a-La-O-N (N/(N+O) = 0.13) was studied in r²SCAN+rVV10 (remark: a learned potential made the glass), where its mass density equals 6.15 g/cc. anatase-type ZrO2 [I41/amd] (at 12 GPa) was studied in DFT-PBEsol, where its lowest optical-branch frequency at the BZ center (negative for an imaginary mode) equals 76.94 cm⁻¹. Co2RuInN [P4/mmm] was studied in DFT-r2SCAN, where its magnitude of the Ru quadrupole coupling constant equals 34.7 MHz, its maximum ruthenium nuclear quadrupole resonance (NQR) frequency equals 10.4 MHz, its principal EFG component Vzz at the In site equals 9.50 ×10²¹ V/m², its quadrupole asymmetry parameter for indium equals 0.00, its magnitude of the In quadrupole coupling constant equals 177 MHz and its maximum indium nuclear quadrupole resonance (NQR) frequency equals 29.6 MHz. Y6Au2N [P21/c] was studied in DFT-r2SCAN, where its Y–N nearest-neighbor distance equals 2.42 Å and its Y–Au nearest-neighbor distance equals 2.87 Å. Cu2MgO4 [Pbcm, orthorhombic] was studied in r²SCAN shifted to the HSE06 gap, where its a-axis refractive index at 589 nm equals 2.74, its refractive index n along [010] at λ = 589 nm equals 3.62 and its refractive index along the c axis at 589 nm equals 3.97. Within DFT-r2SCAN, ordered SrAu2Ga0.5Al1.5 [P-4m2, tetragonal] is found to have a Fermi-level density of states of 0.44 per eV per atom. The (101) face of AlGeTaO6 [P4_2nm, tetragonal] was studied in DFT-r2SCAN, where its surface energy σ equals 1.20 J/m^2. LaCoNiP2 [I-4m2, tetragonal] ((001)-plane biaxial strain: -1%) was studied in DFT-PBEsol, where its electronic density of states near the Fermi level (within about 0.2 eV) equals 0.854 states/eV per atom, its spin polarization near EF equals -23.20 %, its largest atomic spin magnetic moment equals 0.646 μ_B, its ΔE vs. the undeformed cell equals 0.932 meV atom⁻¹ and its mean in-plane stress (negative in compression) equals -0.915 GPa. Ca2Ni3PtAs4 [P-4m2, tetragonal] was studied in DFT-r2SCAN (remark: metallic, and in good metals electrons carry most of the heat), where its bulk modulus divided by modulus of rigidity equals 3.34, its longitudinal elastic wave velocity (vl) equals 4.62 km s⁻¹, its transverse acoustic velocity equals 2.14 km s⁻¹, its Debye-averaged speed of sound equals 2.41 km s⁻¹, its Debye characteristic temperature equals 280 K and its minimum lattice thermal conductivity equals 0.75 W/m-K. Cu6ZnSi [P-6m2, hexagonal] was studied in DFT-r2SCAN, where its reflectance dip wavelength equals 440 nm and its reflectivity at the dip equals 48 %. Within DFT-r2SCAN, ScIrO4 [P21/c] is found to have an incompressibility of 193 GPa. Within DFT-HSE06, Be substituting for La (Be_La) in amorphous lanthanum-oxygen (40 at.% La and 60 at.% O) (mean of the individual site values) (remark: this method missed its lab check; a learned potential made the glass) is found to have a vertical CTL (0 → -1) vs. VBM of 2.69 eV and a vertical (Franck–Condon) 0 → -1 transition level below the CBM of 2.08 eV. Within r²SCAN+D4, zinc-blende SrO [F-43m, cubic] is found to have a V/N of 21.6 Å3/atom. Experiment gives SrO (Fm-3m) a volume of 17.19 Å³/atom (298 K, diffraction). Yb5Sn3 [P6_3/mcm, hexagonal] was studied in DFT-r2SCAN, where its magnetic moment equals 0.12 Bohr magnetons per atom. Mg2Ga [P6_3/mmc, hexagonal] was studied in DFT-r2SCAN, where its V/N equals 20.4 Å3/atom. As measured, Mg2Ga (P-62c) has a volume of 20.15 Å³/atom (diffraction). Within HSE06 + SOC, electrons in Ca2Ta2O7 [C2/m] is found to have a Seebeck coefficient at 900 K and a carrier concentration of 1e+18 cm⁻³ of -804 uV/K, a Seebeck coefficient at 900 K and a carrier concentration of 1e+19 cm⁻³ of -606 uV/K, a Seebeck coefficient at 900 K and a carrier concentration of 1e+20 cm⁻³ of -407 uV/K and a Seebeck coefficient at 900 K and a carrier concentration of 1e+21 cm⁻³ of -205 uV/K.